DFT results

Task: estimate the r2SCAN result for tetragonal ScPt2Cu in P4/mmm, no. 123.
Answer: shortest Pt–Cu distance 2.74 Å and shortest Sc–Pt distance 2.74 Å

Q: What does HSE12 give for monoclinic CdIn2Te2Se2 in C2, no. 5?
A: The calculated Eg^dir is 1.797 eV.

Task: estimate the TM result for A-type Ac2O3 (8 GPa).
Answer: V/N 17 Å³/atom
In the lab, Ac2O3 (P-3m1) at ambient pressure shows a volume of 18.16 Å³/atom (diffraction).

Q: What does r²SCAN+rVV10 give for rhombohedral K4MgCl6 in R-3c, no. 167?
A: The energy above hull (E_hull) is 0.0 meV per atom, the E_coh is 3.51 eV/atom and the ρ is 2.19 g/cm^3.

Task: estimate the r2SCAN result for Te substituting for Br in Ba2P7Br in P21/m (1 in 4).
Answer: cell parameter a 6.426 Å, b 6.757 Å, lattice parameter c 12.17 Å, mean dopant–neighbour distance over the 14 closest atoms 3.746 Å and ΔV_atom/V_atom -0.033 %

Task: estimate the r²SCAN with HSE06 band edges result for Au in an interstitial position (Au_i) in rhombohedral ZnInGaO4 in R3m, no. 160 (remark: further charges may be stable).
Answer: charge-state transition level (0/+) under the CBM 0.03 eV

Task: estimate the r2SCAN result for rhombohedral Yb6TeO12 in R-3, no. 148.
Answer: avg. Bader charge (Yb) 2.15 e, avg. Bader charge (Te) 3.41 e and avg. Bader charge (O) -1.36 e

Task: estimate the r2SCAN result for Ti5CO2N2 in R-3m.
Answer: zz component of the C electric-field-gradient tensor in its principal axis system 0.34 ×10²¹ V/m², electric field gradient asymmetry η at the carbon nucleus 0.00, zz component of the O electric-field-gradient tensor in its principal axis system -0.15 ×10²¹ V/m², electric field gradient asymmetry η at the oxygen nucleus 0.00, magnitude of the O quadrupole coupling constant 0.092 MHz and O NQR frequency ν_NQR (highest line) 0.028 MHz

Task: estimate the HSE06 + spin-orbit coupling result for the Si0.90625Sn0.09375/Si0.25Ge0.75 heterojunction, coherently strained to (001)-oriented Si0.25Ge0.75.
Answer: conduction band lineup (Si0.25Ge0.75 measured from Si0.90625Sn0.09375) 0.503 eV and calculated Eg(Si0.25Ge0.75) 0.925 eV

Q: What does rev-vdW-DF2 give for the (110) surface plane of tetragonal TaAu2Cu in P4mm, no. 99 (10.1 Å slab)?
A: The N(E) within ~0.2 eV of EF is 0.662 states/eV per atom.

Q: What does r²SCAN shifted to the HSE06 gap give for monoclinic AlAsO4 in P2_1, no. 4?
A: The zero-frequency electronic refractive index is 1.51, the electronic part of the relative permittivity (εel) is 2.27, the n(589 nm) is 1.52, the optical anisotropy Δn in the long-wavelength limit is 0.003, the double refraction for 589 nm light is 0.003 and the Abbe value is 64.
When AlAsO4 (trigonal, P3121) is measured, the refractive index is 1.596 (at 589.6 nm).

Q: What does GLLB-SC give for orthorhombic Sr2MgSe3 in Immm, no. 71?
A: The calculated Eg^dir is 4.373 eV.

Task: estimate the r2SCAN result for anti-K2NiF4-type Ca4As2O.
Answer: shear modulus of elasticity 46 GPa and tensile modulus 111 GPa

Task: estimate the WC result for tetragonal MgGeN2 in I-42d, no. 122.
Answer: V/N 12 Å³/atom

Q: What does r2SCAN give for a neutral vacant Zn site (Va_Zn) in hexagonal LaCo4Zn in P-6m2, no. 187 (Zn-rich limit) (remark: Another defect let the crystal relax to a form that is 8 meV per atom lower, so the crystal may be unstable, though in a metal so small a gain may come from the sampling of k-points)?
A: The energy of formation with atoms fixed at their unrelaxed positions is 1.42 eV and the total moment difference (final − initial) is 1.1 Bohr magnetons.

Task: estimate the HSE06 + spin-orbit coupling result for tetragonal Ag2CdSiO4 in I-4, no. 82.
Answer: Seebeck coefficient at zero doping and T = 600 K -610 μV K⁻¹ and Seebeck coefficient at zero doping and T = 900 K -453 μV K⁻¹

Task: estimate the r²SCAN+rVV10 result for Sr8SbAs5 in I-4.
Answer: 11 component of the elastic stiffness tensor in Voigt notation 79.5 GPa, 12 component of the elastic stiffness tensor in Voigt notation 20.0 GPa, 13 component of the elastic stiffness tensor in Voigt notation 19.2 GPa, 33 component of the elastic stiffness tensor in Voigt notation 86.6 GPa, 44 component of the elastic stiffness tensor in Voigt notation 17.2 GPa and 66 component of the elastic stiffness tensor in Voigt notation 12.4 GPa

Task: estimate the LDA result for trigonal Ta2WSiC4 in P3m1, no. 156 (+2.25% equibiaxial strain in (0001)).
Answer: calculated energy band gap 0.0 eV

Task: estimate the r2SCAN result for TiNiSi-type HoPdAl.
Answer: ΔHf -0.9 eV/atom

Task: estimate the r2SCAN result for Li4Ho3YS8 in R-3m.
Answer: energy above hull (E_hull) 0.0 meV per atom and ρ 4.46 g/cm^3

Q: What does r²SCAN+rVV10 shifted to the HSE06 gap give for monoclinic K3InPu2S6 in C2/m, no. 12?
A: The zero-frequency electronic refractive index is 2.25, the electronic part of the relative permittivity (εel) is 5.04, the n(589 nm) is 2.47, the optical anisotropy Δn in the long-wavelength limit is 0.242, the double refraction for 589 nm light is 0.468 and the photon energy at which the direct absorption coefficient reaches 1 μm⁻¹ is 2.24 eV.

Task: estimate the HSE06 result for a Mg atom occupying a Ga lattice site (Mg_Ga) in rhombohedral ZnGa4As4S in R3m, no. 160 (3a site at (0, 0, 0.4)).
Answer: charge-state transition level (-/0) referenced to the VBM 0.04 eV and charge-state transition level (-/0) under the CBM 1.39 eV

Task: estimate the r2SCAN result for monoclinic BaTe2O7 in C2/c, no. 15.
Answer: magnetic moment per atom 0.0 μB per atom

Q: What does r²SCAN+U give for triclinic SrMgFe(PO4)2 in P-1, no. 2?
A: The shortest P–O distance is 1.51 Å, the shortest Fe–O distance is 1.99 Å, the shortest Mg–O distance is 2.02 Å and the shortest Sr–O distance is 2.49 Å.

Q: What does r2SCAN give for the (0001) surface plane of hexagonal CaZnGe in P-6m2, no. 187 (top layer half a layer of Ca, then ZnGe)?
A: The mean tensile surface stress (τ11 + τ22)/2 is -1.1 N/m.

Task: estimate the HSE06 result for tetragonal Ti4NiAg in P4/mmm, no. 123 (at the lattice parameters of Ti4NiCu).
Answer: lowest Γ-point phonon frequency excluding acoustic modes (imaginary reported as negative) 111.2 cm^-1

Task: estimate the HSE06 + spin-orbit coupling result for electrons in the conduction band of triclinic CaSn2O5 in P-1, no. 2.
Answer: Seebeck coefficient S at T = 900 K and doping concentration 1e+18 cm⁻³ -496 μV K⁻¹, Seebeck coefficient S at T = 900 K and doping concentration 1e+19 cm⁻³ -300 μV K⁻¹ and Seebeck coefficient S at T = 900 K and doping concentration 1e+20 cm⁻³ -127 μV K⁻¹

Task: estimate the r²SCAN+rVV10 result for the δ-NbN(100)/monoclinic Cu2GeSe3(010) interface.
Answer: shortest interfacial contact distance 2.66 Å and interfacial dipole -1.85 eV

Q: What does r2SCAN give for cubic Mg3Ru2 in P4_132, no. 213?
A: The phonon energy at 50% accumulation of the 77 K electrical resistivity is 18 meV.

Task: estimate the r²SCAN+rVV10 result for the hexagonal KSnAs(10-10)/cubic AlP(100) interface.
Answer: shortest interfacial contact distance 2.54 Å and interfacial dipole -2.39 eV

Q: What does r²SCAN+rVV10 give for rhombohedral CaLaBiTe in R3m, no. 160?
A: The ΔHf is -1.5 eV/atom.

Q: What does r2SCAN give for monoclinic Zr2Mn3Ni4 in C2/m, no. 12?
A: The volume scaling exponent of the magnetic moment is 1.29 and the bulk modulus of elasticity is 134 GPa.